Compound; Space group; System; Theory; Cell volume per atom [Å3/atom]; observed
Ba3Ru2IrO9; R-3m, #166; -; r²SCAN; 14; -
Ba2MnAlN3; P21, #4; -; r²SCAN; 17; -
BiSb3Te6; R-3m, #166; -; r2SCAN+rVV10; 33; -
Ba3Si2B6O16; P-1, #2; -; r2SCAN+rVV10; 11; volume = 11.49 Å³/atom (298 K, diffraction)
Sc4Au3In; R-3m, #166; under 3 GPa; r2SCAN+D3(BJ)-ATM; 19; -
YNb3Se6; P63/mcm, #193; -; r²SCAN; 23; -
C12H8Ag2FeN8; C2/c, #15; -; r2SCAN+rVV10; 11; -
LuV0.5Fe0.5O3; Pnma; random alloy; r2SCAN+U; 11; -
Nb2Mn3Ga; P63/mmc, #194; -; r²SCAN; 15; -
Rb3La2CeS6; C2/m, #12; -; r2SCAN+rVV10; 30; -
BeO; P42/mnm, #136; -; r²SCAN; 7; volume = 6.97 Å³/atom (diffraction)
K5Ti6Te12; P1; -; r2SCAN+rVV10; 37; -
rock-salt PbTe; Fm-3m; +2.4% uniaxial strain along [111]; GFN1-xTB (tight binding); 30; unstrained PbTe (Fm-3m): volume = 33.61 Å³/atom (298 K, diffraction)
Mn12Fe17; Fmm2; -; r²SCAN; 13; -
Pd8In2Se; P4/mmm, #123; -; r²SCAN; 16; -
Cu2FeCl6; P-1, #2; -; r2SCAN+U+rVV10; 24; -